compound, symmetry, case, functional, remark, result, observed
C30H40Br2O2S2, "P-1, #2", -, r²SCAN+rVV10, -, modulus of the sulfur nuclear quadrupole coupling e²Qq/h 27.0 MHz; frequency of the uppermost S NQR line 14.3 MHz; main component Vzz of the EFG tensor at Br 73.9 ×10²¹ V/m²; quadrupole asymmetry parameter for bromine 0.05; modulus of the bromine nuclear quadrupole coupling e²Qq/h 551 MHz; frequency of the uppermost Br NQR line 276 MHz, -
Fe3Ni2, P4/mmm, -, DFT (r2SCAN), has imaginary modes, phonon ω_min (imaginary modes negative) -20 cm^-1; frequency of the highest phonon mode 327 cm^-1, -
Zr2NiRhCu2In2, P-4m2, -, DFT (r2SCAN), -, ρ × λ (worst axis) 15.5 ×10⁻¹⁶ Ω m², -
Cd5SeS4, Cmc21, -, hybrid DFT (HSE06), -, calculated VBM–CBM gap 2.07 eV, -
chalcopyrite-type ZnSnSb2, -, (001) plane strained biaxially by +3.6%, optPBE-vdW, -, lowest ω_opt(Γ) (< 0 if imaginary) 43.01 cm^-1, -
LaAuGa2, R-3m, +1.5% biaxial strain in the (0001) plane, AM05, -, mean atomic volume 21.7 Å^3/atom, -
B20 RuSi, -, valence-band holes, r²SCAN + SOC, "The undoped crystal's own electrons and holes change the coefficient by 10 μV/K or more up to 10¹⁹ per cm³ at 300 K, up to 10²¹ at 600 K and up to 10²¹ at 900 K, and the second set's often at heavier doping and lower temperature too. Those values, of which some even have their sign reversed, hang on the gap, and on giving electrons and holes the same relaxation time. HSE06 gives these bands a gap of 0.64 eV", maximum S²σ/τ at 300 K 20 ×10¹⁰ W/(m K² s); maximum S²σ/τ at 600 K 43 ×10¹⁰ W/(m K² s); maximum S²σ/τ at 900 K 29 ×10¹⁰ W/(m K² s), -
NaTi2Cl9, "P6_3/m, #176", -, r²SCAN+U+rVV10, -, mean atomic volume 24.8 Å^3/atom, -
ZnAlAsSe, "R3m, #160", -, DFT (PBEsol), -, formation energy per atom -0.55 eV/atom, -
FeAsP, "Pmn2_1, #31", -, DFT (r2SCAN), -, energy separation between the two highest valence bands 0.23 eV, -
HfPt2Al3, "Pmc2_1, #26", -, DFT (r2SCAN), -, ρ × λ (worst axis) 26.2 ×10⁻¹⁶ Ω m², -
Cs8Sb2Po, Immm, -, r²SCAN+rVV10, -, minimum Cs–Sb interatomic distance 3.85 Å; minimum Cs–Po interatomic distance 3.86 Å; shortest Cs–Cs bond length 3.89 Å, -
Rb2Pt3NpO12, R-3m, -, hybrid DFT (HSE06), -, calculated Eg (one spin channel) 2.18 eV, -
C6H14AgClN2O4, "P2_1/m, #11", -, r²SCAN+rVV10, -, mean atomic volume 8.6 Å^3/atom, "volume 9.09 Å³/atom (150 K, diffraction)"
Pd14CuAu, Amm2, -, DFT (r2SCAN), -, shortest Pd–Pd bond length 2.72 Å; minimum Pd–Cu interatomic distance 2.73 Å; minimum Cu–Au interatomic distance 2.75 Å, -
Sr3Ag6Sb5, "Pmmn, #59", -, r²SCAN+rVV10, -, average Bader volume of Sr 19.9 Å3; average Bader volume of Ag 22.3 Å3; average Bader volume of Sb 31.7 Å3, -
Si2BP, R3m, -, DFT (r2SCAN), -, bulk modulus K 112 GPa, -
TiMoC2, "R3m, #160", -, DFT (r2SCAN), -, bulk modulus K 310 GPa, -
HfZr2Zn6, "P6/mmm, #191", -, DFT (r2SCAN), -, optical reflectivity R at 450 nm 43 %; optical reflectivity R at 550 nm 46 %; optical reflectivity R at 633 nm 49 %; optical reflectivity R at 650 nm 50 %, -
Ta2WTiC2, Pm, -, DFT (r2SCAN), -, D_calc 12.98 g cm⁻³; average nearest-neighbor distance ⟨dNN⟩ 2.144 Å; unit cell dimension a 4.872 Å; lattice parameter b 3.062 Å; unit-cell parameter c 5.296 Å; angle β between the conventional lattice vectors a and c 90.53 deg, -
TiMoAs2, "Pmc2_1, #26", +1% uniaxial strain parallel to [001], PET-OMat-S (machine-learned potential), -, mean atomic volume 16.9 Å^3/atom, -
VFeRu2, "Fm-3m, #225", -, DFT (r2SCAN), -, "volume dependence of the magnetic moment, ∂ln m/∂ln V 0.40; inverse volume compressibility 254 GPa", -
BaMn(CO3)F2, "P6_3/m, #176", -, r²SCAN+U, -, mean atomic spin moment of manganese including its induced spin density 5 μB, -
KOsOCl4, "C2/m, #12", +1.6% uniaxial strain parallel to [010], DFT-LDA, -, "near-Fermi-level density of states (DOS, window half-width ≈ 0.2 eV) 0.922 states/eV per atom; largest local magnetic moment (spin contribution) 0.006 μB", -